## L12 Ni3Ge [Pm-3m, #221], neutral vacant Ni site (Va_Ni), Ni-rich
r2SCAN meta-GGA results
unrelaxed formation energy: 1.24 eV
change of net moment: 0.0 μB

## monoclinic Li3Tb2ErSe6 (lithium terbium erbium selenide) [C2/m, #12]
HSE06 hybrid DFT results
remark: 4f levels left out
calculated band gap: 2.34 eV

## orthorhombic Sc3Te (scandium telluride) [Pnma, #62]
r2SCAN meta-GGA results
calculated band gap with spin-orbit coupling: 0.00 eV

## monoclinic GaAl3N4 (gallium aluminum nitride) [Cm, #8], substitutional C impurity at the N site (C_N), crystallographic site 2a located at 0.44, 0, 0.76
r2SCAN with HSE06 band edges results
unpaired electrons (charge +2): 3
unpaired electrons (charge +1): 2
unpaired electrons (charge 0): 1
unpaired electrons (charge -1): 0.00

## rhombohedral ZnTi2(PO4)3 [R-3c, #167]
r2SCAN+U results
elastic constant (C11): 253 GPa
elastic constant (C12): 118 GPa
elastic constant (C13): 94.3 GPa
elastic constant (C33): 199 GPa
elastic constant (C44): 47.3 GPa
elastic constant (C14): -4.8 GPa

## cubic Ti-Sn compound Ti3Sn [Pm-3m, #221]
r2SCAN meta-GGA results
site moments (Ti): 1.07 μB
site moments (Sn): -0.06 μB

## rhombohedral K2SrCr2O8 (potassium strontium chromium oxide) [R-3m, #166], (01-12)-oriented surface, O-terminated, with K beneath
r2SCAN meta-GGA results
outer atoms move out from slab middle (O): 0.08 Å

## K3LiP2O7 [C2221]
r2SCAN meta-GGA results
highest phonon frequency: 1181 cm-1
highest longitudinal phonon frequency at gamma: 1181 cm-1

## Nd2CoPtO6 [P21/c], at 300 K
r2SCAN+U results
cubic forces at classical thermal displacements percent of harmonic: 16
four phonon percent of heat carrying phonons scattering: 4
tunnelling percent of conductivity: 6

## monoclinic Tl2PbV3F12 (thallium lead vanadium fluoride) [C2/m, #12]
HSE06 hybrid DFT results
calculated gap of one spin: 3.59 eV

## LiTbO2 [Pnma], electrons
r2SCAN + SOC results
Seebeck coefficient at 900 K (doping 1e+18 per cm³): -723 μV/K
Seebeck coefficient at 900 K (doping 1e+19 per cm³): -525 μV/K
Seebeck coefficient at 900 K (doping 1e+20 per cm³): -330 μV/K
Seebeck coefficient at 900 K (doping 1e+21 per cm³): -153 μV/K

## orthorhombic KNaS (potassium sodium sulfide) [Pnma, #62], S self-interstitial (S_i)
DD-RSH-CAM results
remark: further charges may be stable
transition level above valence band (+1/0): 0.50 eV
transition level below conduction band (+1/0): 4.39 eV
transition level above valence band (0/-2): 4.26 eV
transition level below conduction band (0/-2): 0.63 eV

## orthorhombic Ca-Zn compound Ca2Zn3 [Immm, #71]
r2SCAN meta-GGA results
reflectance (450 nm): 57 %
reflectance (550 nm): 67 %
reflectance (633 nm): 73 %
reflectance (650 nm): 74 %

## tetragonal GaCrVO6 (gallium chromium vanadium oxide) [P42nm, #102]
HSE06 hybrid DFT results
calculated band gap: 1.50 eV

## 2H-SnS2 [P-3m1], Cl on S's site, in the growth that favours it most
r2SCAN+rVV10 with HSE06 band edges results
remark: further charges may be stable
formation energy with Fermi level at valence band top (charge +1): -1.21 eV

## BaPt3 [R-3m]
r2SCAN meta-GGA results
density: 12.18 g/cm³
energy above competing phases: -1 meV/atom
cohesive energy: 5.47 eV/atom
states at Fermi level: 0.53 per eV per atom

## Ni15Al4As [P4/mmm]
r2SCAN meta-GGA results
calculated band gap: 0.00 eV

## orthorhombic Hf-Pd-Cu compound HfPd6Cu5 [Cmmm, #65]
r2SCAN meta-GGA results
mean interband ε2 from 800 to 2500 nm: 31

## Ca3Al2O6 [I4/mmm], pH: 7
a Pourbaix diagram (r2SCAN, with tabulated energies of ions and oxides) results
driving force to decompose in water at pH 7 and 1.23 V: 0.42 eV per atom
share of its atoms other than O and H that dissolve or leave as gas at pH 7 and 1.23 V: 60 %

## trigonal InSnSb (indium tin antimonide) [P3m1, #156]
LAK results
energy of formation: 0.02 eV/atom

## trigonal AgScP2Se6 [P-31c, #163], substitutional Cl impurity at the Se site (Cl_Se), at the chemical potential limit most favorable to the defect
r2SCAN+rVV10 with HSE06 band edges results
formation energy with Fermi level at valence band top (charge +1): 0.55 eV
formation energy with Fermi level at valence band top (charge 0): 1.38 eV
formation energy with Fermi level at valence band top (charge -1): 2.42 eV

## rhombohedral AlMoO3 (aluminum molybdenum oxide) [R-3, #148]
r2SCAN+U results
density: 5.59 g/cm³
energy above competing phases: 20 meV/atom

## orthorhombic Y2AgSi3 (yttrium silver silicide) [Imm2, #44]
r2SCAN meta-GGA results
volume: 19.9 Å³/atom

## rhombohedral NaCa2CsCl6 (sodium calcium cesium chloride) [R3, #146]
GGA-PBEsol results
mean electron mass: 0.43 m_e

## cubic Pd7Ge (palladium germanide) [Fm-3m, #225], (111)-oriented surface
r2SCAN meta-GGA results
surface energy: 1.37 J/m2

## orthorhombic Y-Pt-Ga compound YPt4Ga [Cmcm, #63]
r2SCAN meta-GGA results
interband ε2 (3 eV): 15
interband ε2 (5 eV): 6.7

## Y2HfN3 [P-3m1]
r2SCAN meta-GGA results
density: 8.21 g/cm³
energy above competing phases: 9 meV/atom
cohesive energy: 6.80 eV/atom
states at Fermi level: 0.18 per eV per atom

## orthorhombic Y5As4S [Immm, #71]
r2SCAN meta-GGA results
colour CIELAB (L*): 64
colour CIELAB (a*): -2
colour CIELAB (b*): -2
colour CIELAB (C*): 3

## CsRbRuO4 [P21/m]
r2SCAN meta-GGA results
largest spin moment within a sphere: 0.79 μB

## As in place of Si at the interface of C49-TiSi2(131) on Si(111), 0.65×10¹⁴ per cm²
r2SCAN meta-GGA results
remark: an idealized interface; this method failed its lab check
shift of the electron barrier (doped less clean): -0.08 eV

## tetragonal LiZnAsSe4 [I-4, #82], (100)-oriented surface
r2SCAN meta-GGA results
surface energy: 0.29 J/m2

## tetragonal PrBi2O4Br [P4/mmm, #123]
r2SCAN + SOC results
undoped Seebeck coefficient (900 K): -495 μV/K